First-principles data

- calcite-type InBO3 in R-3c, neutral In vacancy, 40-atom cell: DFT-PBEsol net spin magnetization integrated over the cell 3 Bohr magnetons, largest atomic spin magnetic moment 0.248 Bohr magnetons
- tetragonal Zr₂Ag in I4/mmm, #139: EAM (force field) (remark: doubtful: it relaxed to a cell whose proportions differ from the given one's by over 8%) wavenumber of the lowest-lying optical phonon at the Brillouin zone centre (negative if imaginary) 143.0 1/cm
- Ca3Y2Te6 in R-3m: DFT-HSE06 computed band gap E_g 1.8 eV
- half-Heusler ScNiSb: DFT-PBEsol lattice parameter a 6.036 Å, D_calc 6.809 g/cm3, mean distance to the closest neighbouring atom 2.614 Å, minimum distance from Sb to its nearest neighbors 2.614 Å, largest Sb–ligand distance in the first coordination shell 2.614 Å; vs experimental value: a = 6.07 Å (X-ray diffraction)
- monoclinic KLa₂CuSe₆ in C2/c, #15: DFT-HSE06 computed band gap E_g 1.4 eV
- MgInCl3 in R3m: DFT-r2SCAN formation energy with respect to competing phases 26 meV/atom
- trigonal GaBP₂ in P3m1, #156: SCAN heat of formation -0.2 eV per atom
- orthorhombic LiPbBr₃ in Pnma, #62: r2SCAN+rVV10 atomic volume 26 Å3/atom